Computed values

1. LaClAt₂ (R3m, No. 160), +1% biaxial strain parallel to (0001): r²SCAN+D3(BJ) volume per atom 40 Å^3/atom
2. IrRhPt₁₀ (I4/mmm, No. 139), +1.5% biaxial strain parallel to (001): HSE06 volume per atom 15 Å^3/atom
3. La2CdSi (Pmmm): MACE-MPA-0 (machine-learned potential) (remark: doubtful: it relaxed to a cell whose proportions differ from the given one's by over 8%) volume per atom 28 Å^3/atom
4. PtTeSe (P3m1, No. 156): MACE-MPA-0 (machine-learned potential) volume per atom 24 Å^3/atom
5. rock salt gallium nitride (Fm-3m, No. 225): r²SCAN+SOC volume per atom 9 Å^3/atom [lab value: GaN (P63mc): volume 11.52 Å³/atom (diffraction)]
6. α-BaZn₂As₂ (Pnma, No. 62): r²SCAN+D4 volume per atom 23 Å^3/atom [lab value: volume 23.19 Å³/atom (diffraction)]
7. Ti₂WB₄ (Imm2, No. 44): r2SCAN volume per atom 10 Å^3/atom
8. stannite Cu2CdSnS4 (I-42m): B1WC volume per atom 21 Å^3/atom
9. CdGaAsS (R3m), +1% biaxial strain in the (0001) plane: PBEsol volume per atom 24 Å^3/atom
10. SmCr₂B₆ (Immm, No. 71): r2SCAN volume per atom 9 Å^3/atom
11. TaFe0.75Ru0.25P (Pnma), random alloy: r2SCAN volume per atom 13 Å^3/atom
12. C6H6Br2 (P3221): r²SCAN+rVV10 volume per atom 13 Å^3/atom
13. Cs2Ca2HfTa2O10 (P21/c): r2SCAN volume per atom 15 Å^3/atom
14. ilmenite-type CuVO₃ (R-3, No. 148): r2SCAN volume per atom 10 Å^3/atom
15. Cu₂SnTe₃ (Imm2, No. 44), +1% biaxial strain parallel to (010): LDA volume per atom 28 Å^3/atom
16. In4AlP4As (Imm2), -1.5% biaxial strain in the (010) plane: PET-OMAD-S (machine-learned potential) volume per atom 24 Å^3/atom